Simulation summary

We ran DFT (PBEsol) on B3N2As (space group I-4m2) and found that its lowest optical-branch frequency at the BZ center (negative for an imaginary mode) is 256.7 cm⁻¹, its orientation-averaged linear thermal expansion coefficient αL(300 K) is 3.360 10⁻⁶/K, its CTE perpendicular to c at 300 K is 3.363 10⁻⁶/K, its linear thermal expansivity along c at 300 K is 3.352 10⁻⁶/K, its mean Gruneisen parameter ⟨γ⟩ (300 K) is 0.982 and its molar heat capacity at constant pressure and 300 K is 77.22 J/(mol K).
When Ba₂AuBi (space group Fm-3m, #225) (element: Au) is calculated with PBEsol, harmonic, the ratio of upper to lower edge frequency of the lowest phonon band gap (PBEsol, 1 if no gap) is 1, the E_ZPE from PBEsol phonons is 11.0 meV per atom, the phonon entropy at 298 K calculated with the PBEsol functional is 236.8 J/(mol K), the average Au vibrational frequency (PBEsol) is 29 cm⁻¹, the PBEsol ⟨F⟩ of Au is 10 N/m and the DFT-PBEsol per-axis ⟨u²⟩^(1/2) of Au at T = 0 K is 0.0554 Å.
When NbRu2Al (space group P4/mmm) is calculated with DFT (PBEsol), the S(298.15 K) is 107.48 J/(mol K).
When hcp rhenium (Re) (space group P6₃/mmc, #194) is calculated with PET-OMAD-S (machine-learned potential), the lowest optical-branch frequency at the BZ center (negative for an imaginary mode) is 113.8 cm⁻¹, the orientation-averaged linear thermal expansion coefficient αL(300 K) is 6.845 10⁻⁶/K, the CTE perpendicular to c at 300 K is 4.380 10⁻⁶/K, the linear thermal expansivity along c at 300 K is 11.77 10⁻⁶/K, the mean Gruneisen parameter ⟨γ⟩ (300 K) is 2.473 and the molar heat capacity at constant pressure and 300 K is 24.47 J/(mol K). Experiment gives it a linear thermal expansion coefficient of 6.7 10⁻⁶/K (hcp, 293 K), a linear thermal expansion coefficient of 6.7 10⁻⁶/K (hcp (A3), in the basal plane, 293 to 773 K), a linear thermal expansion coefficient of 6.25 10⁻⁶/K (along c, 293 to 1200 K), a Grüneisen parameter of 2.44 and a heat capacity of 25.6 J/(mol K) (293 K).
We ran PET-OMAD-S (machine-learned potential) on TiAlN₂ (space group P-4m2, #115) and found that its lowest optical-branch frequency at the BZ center (negative for an imaginary mode) is 268.2 cm⁻¹, its orientation-averaged linear thermal expansion coefficient αL(300 K) is 3.102 10⁻⁶/K, its mean Gruneisen parameter ⟨γ⟩ (300 K) is 0.701, its molar heat capacity at constant pressure and 300 K is 70.40 J/(mol K) and its S(298.15 K) is 58.00 J/(mol K).
We ran PBEsol, harmonic on ScAuGe (space group F-43m, #216) (element: Au) and found that its ratio of upper to lower edge frequency of the lowest phonon band gap (PBEsol, 1 if no gap) is 1.25, its E_ZPE from PBEsol phonons is 30.1 meV per atom, its phonon entropy at 298 K calculated with the PBEsol functional is 104.4 J/(mol K), its average Au vibrational frequency (PBEsol) is 100 cm⁻¹, its PBEsol ⟨F⟩ of Au is 149 N/m and its DFT-PBEsol per-axis ⟨u²⟩^(1/2) of Au at T = 0 K is 0.0324 Å.
When NbIrSn (space group F-43m, #216) is calculated with PET-OMAD, quasi-harmonic to first order, at constant pressure (on a structure that the potential relaxed and DFT didn't), the heat capacity at constant pressure at 300 K by a learned potential is 71.4 J/(mol K).
We ran DFT (PBEsol) on La₄PSe₃ (space group Pm-3m, #221) and found that its orientation-averaged linear thermal expansion coefficient αL(300 K) is 10.04 10⁻⁶/K, its mean Gruneisen parameter ⟨γ⟩ (300 K) is 1.606, its molar heat capacity at constant pressure and 300 K is 197.20 J/(mol K) and its S(298.15 K) is 302.32 J/(mol K).
We ran PET-OMAD-S (machine-learned potential) on B1 barium selenide (BaSe) and found that its orientation-averaged linear thermal expansion coefficient αL(300 K) is 15.09 10⁻⁶/K, its mean Gruneisen parameter ⟨γ⟩ (300 K) is 1.521, its molar heat capacity at constant pressure and 300 K is 50.02 J/(mol K) and its S(298.15 K) is 93.46 J/(mol K). In experiments on it, the standard entropy is 89.6 J/(mol K) (298 K).
We ran a learned potential, harmonic, on a structure that the potential relaxed and DFT didn't on Y₂BP₇O₂₂ (space group R3c, #161) and found that its MLIP ratio of the top to the bottom of the first phonon gap (1 if gapless) is 1.03, its vibrational zero-point energy calculated with a machine learning force field is 103.2 meV per atom and its harmonic lattice entropy at 298 K from ML force field phonons is 512 J/(mol K).
When NaFe₄S₄ (space group Cmmm, #65) (element: Fe) is calculated with PBEsol, harmonic, at constant volume, the constant-volume heat capacity at 298 K (PBEsol, harmonic approximation) is 190.8 J/(mol K).
When PdZnF₆ (space group R-3, #148) is calculated with PET-OMAD-S (machine-learned potential), the lowest optical-branch frequency at the BZ center (negative for an imaginary mode) is 131.7 cm⁻¹, the orientation-averaged linear thermal expansion coefficient αL(300 K) is 21.91 10⁻⁶/K, the mean Gruneisen parameter ⟨γ⟩ (300 K) is 0.757, the molar heat capacity at constant pressure and 300 K is 168.00 J/(mol K) and the S(298.15 K) is 189.20 J/(mol K).
We ran a learned potential, harmonic, at constant volume, on a structure that the potential relaxed and DFT didn't on RbNaCdTe₂ (space group I-4m2, #119) (element: Rb) and found that its harmonic heat capacity at 298 K by a learned potential is 121.5 J/(mol K).
When barium orthotitanate (Ba2TiO4) (space group Cmcm, #63) is calculated with r2SCAN+rVV10, harmonic, the upper bound over lower bound of the lowest forbidden phonon frequency range (DFT-r2SCAN, 1 if there is none) is 1.01, the r2SCAN zero-point vibrational energy is 52.2 meV per atom and the harmonic vibrational entropy at 298 K from r2SCAN is 170.1 J/(mol K). Experiment gives Ba2TiO4 (monoclinic, P21/c) a standard entropy of 196.6 J/(mol K) (298 K).
We ran DFT (PBEsol) on potassium antimonide (K3Sb) (space group P6₃/mmc, #194) and found that its S(298.15 K) is 204.00 J/(mol K).
We ran DFT (PBE) on zinc-blende ZnSe (external pressure of 2 GPa) and found that its orientation-averaged linear thermal expansion coefficient αL(300 K) is 6.662 10⁻⁶/K, its mean Gruneisen parameter ⟨γ⟩ (300 K) is 0.766, its molar heat capacity at constant pressure and 300 K is 47.54 J/(mol K) and its S(298.15 K) is 73.12 J/(mol K). Experiment gives ZnSe (F-43m) at ambient pressure a linear thermal expansion coefficient of 7.7 10⁻⁶/K and a standard entropy of 16.8 cal/(mol K) (298 K). Experiment gives ZnSe (sphalerite, F-43m) at ambient pressure a heat capacity of 49 J/(mol K). Experiment gives ZnSe (zincblende, F-43m) at ambient pressure a Grüneisen parameter of 0 (low-temperature limit, from thermal expansion).
When tantalum phosphide (TaP) (space group I4₁md, #109) is calculated with PET-OMAD-S (machine-learned potential), the orientation-averaged linear thermal expansion coefficient αL(300 K) is 5.881 10⁻⁶/K, the mean Gruneisen parameter ⟨γ⟩ (300 K) is 1.517, the molar heat capacity at constant pressure and 300 K is 43.66 J/(mol K) and the S(298.15 K) is 50.32 J/(mol K).
We ran self-consistent phonons (a learned potential corrected by PBEsol, on DFT's structure as the potential relaxed it when warm) on cesium hexafluoronickelate(IV) (Cs2NiF6) (space group Fm-3m, #225) and found that its SCPH phonon stabilisation temperature with an interatomic potential corrected to PBEsol is 0.0 K, its static frequency of the softest cell-doubling phonon at 300 K (SCPH, PBEsol-corrected potential) is 31 cm⁻¹, its static frequency ω of the lowest-lying q = 0 optical phonon at T = 300 K by SCPH on a PBEsol-corrected potential is 57 cm⁻¹, its static frequency of the softest superlattice mode at 300 K from SCPH using an interatomic potential corrected to PBEsol is 22 cm⁻¹, its lattice vibrational contribution to the entropy at 300 K within SCPH on a PBEsol-corrected potential is 285.3 J/(mol K) and its phonon free energy Fph (300 K, SCPH, PBEsol-corrected machine-learning force field) is -7.5 meV per atom.
We ran DFT-LDA on rock-salt calcium oxide (CaO) and found that its orientation-averaged linear thermal expansion coefficient αL(300 K) is 10.59 10⁻⁶/K, its mean Gruneisen parameter ⟨γ⟩ (300 K) is 1.552, its molar heat capacity at constant pressure and 300 K is 42.22 J/(mol K) and its S(298.15 K) is 38.36 J/(mol K). When CaO (Fm-3m) is measured, the linear thermal expansion coefficient is 13.8 10⁻⁶/K (rock salt), the Grüneisen parameter is 1.35 (300 K), the heat capacity is 43.2 J/(mol K) (298 K) and the standard entropy is 39.75 J/(mol K).
We ran PBEsol, harmonic, at constant volume on NaRh₂As₂ (space group I4/mmm, #139) (element: Na) and found that its constant-volume heat capacity at 298 K (PBEsol, harmonic approximation) is 117.5 J/(mol K).
When CsAuO2 (space group Cmcm) is calculated with a learned potential, harmonic, at constant volume, on a structure that the potential relaxed and DFT didn't, the harmonic heat capacity at 298 K by a learned potential is 82.0 J/(mol K).
When ScAuSi (space group P6₃mc, #186) (element: Au) is calculated with PBEsol, harmonic, at constant volume, the constant-volume heat capacity at 298 K (PBEsol, harmonic approximation) is 68.7 J/(mol K).
We ran DFT (PBE) on cubic lithium sulfide (Li2S) and found that its orientation-averaged linear thermal expansion coefficient αL(300 K) is 23.34 10⁻⁶/K, its mean Gruneisen parameter ⟨γ⟩ (300 K) is 1.264, its molar heat capacity at constant pressure and 300 K is 64.77 J/(mol K) and its S(298.15 K) is 60.78 J/(mol K). In the lab, it shows a standard entropy of 62.76 J/(mol K) (C1, 298.15 K).
We ran DFT (PBEsol) on L12 Pt₃Zn (space group Pm-3m, #221) and found that its orientation-averaged linear thermal expansion coefficient αL(300 K) is 9.739 10⁻⁶/K, its mean Gruneisen parameter ⟨γ⟩ (300 K) is 2.570, its molar heat capacity at constant pressure and 300 K is 100.80 J/(mol K) and its S(298.15 K) is 158.36 J/(mol K).
We ran PBEsol, quasi-harmonic to first order, at constant pressure on LiCuAl (space group P-62m, #189) and found that its isobaric heat capacity Cp at 300 K (PBEsol) is 67.8 J/(mol K).
We ran PET-OMat, quasi-harmonic to first order, at constant pressure (on a structure that the potential relaxed and DFT didn't) on MgNiF₄ (space group Cmmm, #65) and found that its heat capacity at constant pressure at 300 K by a learned potential is 127.2 J/(mol K).
We ran PET-OMAD-S (machine-learned potential) on delafossite copper aluminum oxide (CuAlO2) (space group R-3m, #166) (external pressure of 2 GPa) and found that its lowest optical-branch frequency at the BZ center (negative for an imaginary mode) is 141.2 cm⁻¹, its orientation-averaged linear thermal expansion coefficient αL(300 K) is 6.401 10⁻⁶/K, its CTE perpendicular to c at 300 K is 10.23 10⁻⁶/K, its linear thermal expansivity along c at 300 K is -1.256 10⁻⁶/K, its mean Gruneisen parameter ⟨γ⟩ (300 K) is 1.157 and its molar heat capacity at constant pressure and 300 K is 71.20 J/(mol K). In experiments on CuAlO2 (delafossite, R-3m) at ambient pressure, the linear thermal expansion coefficient is 4.1 10⁻⁶/K (along c) and the linear thermal expansion coefficient is 4.1 10⁻⁶/K (along c, 298 to 1273 K).
When lutetium oxyfluoride (LuOF) (space group R-3m, #166) is calculated with PET-OMAD-S (machine-learned potential), the lowest optical-branch frequency at the BZ center (negative for an imaginary mode) is 98.62 cm⁻¹, the orientation-averaged linear thermal expansion coefficient αL(300 K) is 11.50 10⁻⁶/K, the mean Gruneisen parameter ⟨γ⟩ (300 K) is 1.582, the molar heat capacity at constant pressure and 300 K is 65.16 J/(mol K) and the S(298.15 K) is 73.71 J/(mol K).
We ran DFT (PBEsol) on PtAu (space group P4/mmm, #123) and found that its orientation-averaged linear thermal expansion coefficient αL(300 K) is 10.61 10⁻⁶/K, its mean Gruneisen parameter ⟨γ⟩ (300 K) is 2.793, its molar heat capacity at constant pressure and 300 K is 51.14 J/(mol K) and its S(298.15 K) is 87.36 J/(mol K).
We ran DFT-LDA on zinc-blende aluminum nitride (AlN) and found that its orientation-averaged linear thermal expansion coefficient αL(300 K) is 2.869 10⁻⁶/K, its mean Gruneisen parameter ⟨γ⟩ (300 K) is 0.751, its molar heat capacity at constant pressure and 300 K is 30.04 J/(mol K) and its S(298.15 K) is 20.12 J/(mol K). As measured, AlN (P63mc) has a heat capacity of 30.2 J/(mol K) (ceramic, 300 K) and a standard entropy of 20.17 J/(mol K) (298.15 K). As measured, AlN (wurtzite, P63mc) has a linear thermal expansion coefficient of 4.3 10⁻⁶/K (ceramic, 293 to 473 K, hot-pressed).
We ran PET-OMAD-S (machine-learned potential) on calcite lutetium borate (LuBO3) and found that its lowest optical-branch frequency at the BZ center (negative for an imaginary mode) is 86.94 cm⁻¹, its orientation-averaged linear thermal expansion coefficient αL(300 K) is 10.48 10⁻⁶/K, its mean Gruneisen parameter ⟨γ⟩ (300 K) is 1.346, its molar heat capacity at constant pressure and 300 K is 88.35 J/(mol K) and its S(298.15 K) is 110.10 J/(mol K). Experimentally, LuBO3 (R-3c) has a linear thermal expansion coefficient of 11.69 10⁻⁶/K (along c, 293 K, high-temperature powder XRD).
We ran PBEsol, quasi-harmonic to first order, at constant pressure, with the electrons' part, if any on NiHg₃In (space group R-3m, #166) and found that its isobaric heat capacity Cp at 300 K (PBEsol) is 126.0 J/(mol K).